Q: What does r²SCAN give for BiAg₅Pd₆ in Cmmm, #65?
A: The unscreened Drude ħω_p is 4.69 eV, the lowest principal unscreened plasma frequency is 4.26 eV, the quasi-static Q_LSPR (−ε1/ε2) at 633 nm is 0.40, the solar absorptance of an opaque sample is 35 %, the visible light transmittance of a 10 nm film is 27 % and the energy width ΔE of the hyperbolic window is 0.00 eV.

Q: What does r2SCAN+U give for Ca2MgCr2O8·2H2O in P-1?
A: The me* is 8.30 m₀.

Task: estimate the HSE06 result for GaY₃MgSi in I4/mmm, #139.
Answer: DOS near EF (about ±0.4 eV) 0.510 states/eV per atom, Voigt–Reuss–Hill shear modulus 26.72 GPa, VRH Young's modulus 69.77 GPa, highest Γ-point phonon frequency of the simulation cell 247.6 cm-1, enthalpy of mixing ΔH_mix from the P4/mmm end members MgY₃Ga₂ and MgY₃Si₂ 10.16 meV/atom and νH 0.306

Q: What does HSE06 give for Rb2CdSnO4 in I-4?
A: The calculated energy band gap is 3.2 eV.

Q: What does r2SCAN+rVV10 give for Nb₃Bi₂Se₆ in P6₃/mcm, #193?
A: The occupation n_4p per Se atom is 4.4 and the Se 4p-band center vs. EF (occupied states) is -3.36 eV.

Q: What does r2SCAN shifted to the HSE06 gap give for Ta₂O₅ in Pmma, #51?
A: The refractive index n along [100] at λ = 589 nm is 2.11, the n (E ∥ b, λ = 589 nm) is 2.48 and the refractive index for 589 nm light polarised parallel to the c-axis is 2.22.
Experimentally, Ta2O5 (phase not stated) has a refractive index of 2.24 (single crystal, at 514.5 nm) and a refractive index of 2.28 (at 400 nm).

Task: estimate the HSE06 result for the (001) surface of La3Co in Pnma (16.2 Å film).
Answer: calculated energy band gap 0.0 eV
As measured, bulk La3Co (Pnma) has a band gap of 0 eV (a metal, no gap).

Q: What does r2SCAN+rVV10 give for CoY₅Te₄ in I4/m, #87?
A: The ⟨q_Bader⟩(Y) is 1.61 e, the ⟨q_Bader⟩(Co) is -2.43 e and the ⟨q_Bader⟩(Te) is -1.41 e.

Q: What does r²SCAN give for Fe13Si3 in Pm-3m?
A: The imaginary part of the interband dielectric function at 0.5 eV is 80, the imaginary part of the interband dielectric function at 0.75 eV is 36, the imaginary part of the interband dielectric function at 1 eV is 28, the imaginary part of the interband dielectric function at 1.25 eV is 22, the imaginary part of the interband dielectric function at 1.5 eV is 21 and the imaginary part of the interband dielectric function at 2 eV is 24.

Q: What does r²SCAN give for CuAgAs₂O₆ in C2/c, #15?
A: The shortest As–O distance is 1.65 Å, the shortest Cu–O distance is 1.90 Å and the shortest Ag–O distance is 2.36 Å.

Task: estimate the r2SCAN+SOC result for In₂Zn₂S₅ in P6₃mc, #186 (remark: The undoped crystal's own electrons and holes change the coefficient by 10 μV/K or more up to 10¹⁹ per cm³ at 600 K and up to 10¹⁹ at 900 K, and the second set's often at heavier doping and lower temperature too. Those values, of which some even have their sign reversed, hang on the gap, and on giving electrons and holes the same relaxation time. r2SCAN usually makes a gap too narrow. HSE06 gives these bands a gap of 0.85 eV).
Answer: intrinsic carrier concentration ni at T = 300 K 7.3e+15 cm^-3, intrinsic carrier concentration ni at T = 600 K 7.7e+17 cm^-3 and intrinsic carrier concentration ni at T = 900 K 4.6e+18 cm^-3

Task: estimate the PBEsol result for Al₃Ru₄W in Cmmm, #65.
Answer: cell volume per atom 14 Å3/atom

Task: estimate the rev-vdW-DF2 result for CuZrTi₄ in P4/mmm, #123 (remark: doubtful: it includes the strain energy of another functional's geometry).
Answer: enthalpy of formation 0.0 eV/atom

Task: estimate the r2SCAN+rVV10 result for TiC(100) (Fm3̄m) on top of PbZrO₃(001) (Pbam) (remark: this method failed a lab check: work of separation).
Answer: work of separation per unit area 2.26 J/m²

Q: What does HSE06 give for SnZnLi₂S₄ in Pc, #7?
A: The calculated energy band gap is 3.4 eV.
Experimentally, it has a band gap of 2.87 eV (powder, diffuse reflectance).

Q: What does r2SCAN+U shifted to the HSE06 gap give for Mo₂P₃O₁₁ in C2, #5?
A: The index of refraction at 10° to the a-axis for a wavelength of 589 nm is 1.70, the n (E ∥ b, λ = 589 nm) is 1.75 and the refractive index (589 nm, nearly ⊥ ab plane) is 2.33.

Task: estimate the r²SCAN result for PtNiY in Imma, #74.
Answer: density of states at the Fermi level 0.45 per eV per atom

Q: What does r²SCAN give for Al₃Ga₅Zn₄O₁₆ in R3m, #160?
A: The cell volume per atom is 10 Å3/atom.

Task: estimate the r2SCAN+rVV10 with HSE06 band edges result for a HfO₂(110) (Pca2₁)/AgAlTe₂(110) (I4̄2d) heterostructure.
Answer: valence-band offset (film minus the substrate) -3.52 eV and conduction-band offset (film minus the substrate) 0.554 eV

Task: estimate the r2SCAN+SOC result for FeTi₂Zr in P4/mmm, #123.
Answer: magnetocrystalline anisotropy constant -0.33 MJ/m³ and magneto-crystalline anisotropy energy E_MCA -0.14 meV per magnetic atom

Task: estimate the MACE-MPA-0 (machine-learned potential) result for Al₂Bi₂BaO₇ in R32, #155 (biaxial ε∥ = +1.5%, (0001) plane) (remark: without LO-TO splitting).
Answer: highest-frequency Γ mode without LO–TO splitting 881 cm-1

Task: estimate the HSE06+SOC result for conduction electrons in Hf₂MgO₅ in Cmcm, #63.
Answer: maximum power factor per unit relaxation time (PF/τ) at 900 K 26 ×10¹⁰ W/(m K² s)

Task: estimate the r²SCAN result for CoHfP in Pnma, #62.
Answer: mean Hf Bader volume 12.4 Å³, mean Co Bader volume 11.6 Å³ and mean P Bader volume 16.2 Å³

Q: What does SOGGA give for RaPbSe2 in R-3m (remark: without LO-TO splitting)?
A: The highest-frequency Γ mode without LO–TO splitting is 139 cm-1.

Q: What does r²SCAN give for Ga₃Cu₂Ba in Cmcm, #63?
A: The density of states at the Fermi level is 0.22 per eV per atom.

Task: estimate the HSE06 result for the Al_Si–Al_Si pair in 4H-SiC in P6₃mc, #186 (remark: another spin is within 0.1 eV).
Answer: defect magnetic moment μ in the q = 0 state 2 Bohr magnetons

Task: estimate the r²SCAN result for Ag6InO8(NO3) in Fmm2.
Answer: plasma energy 1.50 eV, rms electron group velocity at EF 1.81 ×10⁵ m/s, bulk resistivity × electron mean free path 43.0 ×10⁻¹⁶ Ω m², plasma frequency along the direction where it is lowest 1.35 eV, ħω_p (max) 1.68 eV and product of resistivity and electron mean free path along the most favourable axis 37.1 ×10⁻¹⁶ Ω m²

Task: estimate the r²SCAN result for the (111) face of TiO₂-OI.
Answer: specific surface energy 0.9 J/m²
When TiO2 (brookite, Pbca) is measured, the mean surface energy is 1 J/m² (calorimetry).

Task: estimate the r²SCAN result for Mn substituting for Pt in L12 TiPt3 in Pm-3m (1 in 24).
Answer: DOS near EF (about ±0.4 eV) 0.568 states/eV per atom, spin polarisation near the Fermi level -40.50 % and largest on-site spin moment 3.633 Bohr magnetons

Task: estimate the r2SCAN+rVV10 result for the (105) face of Y₃SiTe₂ in Immm, #71.
Answer: WF 3.3 eV

Task: estimate the r2SCAN+rVV10 result for C₁₅H₈O₄ in P1̄, #2.
Answer: hole mass along an axis tilted 18° from [11̄0] 7.3 m₀, effective mass of holes at 12° to the ab-plane normal 8.3 m₀ and hole mass along an axis tilted 6° from [110] 16 m₀

Task: estimate the r2SCAN+rVV10 result for C₁₂H₂₄N₂O₂ in P2₁/c, #14.
Answer: Pugh ratio (K/G) 1.99, speed of sound (longitudinal) 4.39 km/s, vt 2.41 km/s, Debye sound velocity vD 2.69 km/s, Debye temperature θD 412 K and glass limit of κ_lat 1.4 W/(m·K)